DFT results

With PET-OMat-S (machine-learned potential), we obtain for trigonal BaCrV$_2$O$_8$ (P$\bar{3}$m1, trigonal) a B$_0$ of 62 GPa. Calculations on SrCaCuAu (Amm2) with DFT-r2SCAN yield a B$_0$ of 40 GPa. Calculations on orthorhombic BaYAgS$_3$ (Cmcm, orthorhombic) with DFT-r2SCAN yield a B$_0$ of 55 GPa. With r2SCAN+rVV10, we obtain for orthorhombic MgHgSe$_2$ (Pmn2$_1$, orthorhombic) a B$_0$ of 51 GPa. With r2SCAN+rVV10, we obtain for monoclinic NaCa$_2$Lu$_2$AsSe$_2$S$_2$ (C2/m, monoclinic) a B$_0$ of 62 GPa. Calculations on monoclinic In$_{10}$N$_2$AsP$_5$Sb$_2$ (Pm, monoclinic) with PET-OMAD-S (machine-learned potential) yield a B$_0$ of 62 GPa. Calculations on rhombohedral B$_7$P$_2$Bi$_3$Sb$_2$ (R3m, rhombohedral) with DFT-PBEsol yield a B$_0$ of 104 GPa. With DFT-r2SCAN, we obtain for triclinic NaTbP$_2$S$_6$ (P$\bar{1}$, triclinic) a B$_0$ of 29 GPa. With PET-OMat-S (machine-learned potential), we obtain for trigonal Mn$_2$FePt$_9$ (P$\bar{3}$m1, trigonal) a B$_0$ of 196 GPa. With r2SCAN+U, we obtain for triclinic CuV$_6$O$_{15}$ (P1, triclinic) a B$_0$ of 89 GPa. Calculations on monoclinic Ca$_2$MgPd$_2$ (C2/c, monoclinic) with DFT-r2SCAN yield a B$_0$ of 56 GPa. With DFT-r2SCAN, we obtain for Mn4CuZnN2 (Amm2) a B$_0$ of 112 GPa. Calculations on orthorhombic manganese(II) orthovanadate with r2SCAN+U yield a B$_0$ of 113 GPa. In the lab, Mn3V2O8 (Cmce) shows a bulk modulus of 116 GPa (high-pressure XRD to 12 GPa). Calculations on cubic BaPbGe$_2$O$_6$ (Fm$\bar{3}$m, cubic) with MACE-MPA-0 (machine-learned potential) yield a B$_0$ of 159 GPa. Calculations on tetragonal TlGe$_2$BO$_6$ (I4$_1$/a, tetragonal) with DFT-r2SCAN yield a B$_0$ of 63 GPa. Calculations on orthorhombic NbCrB (Pnma, orthorhombic) with DFT-r2SCAN yield a B$_0$ of 273 GPa.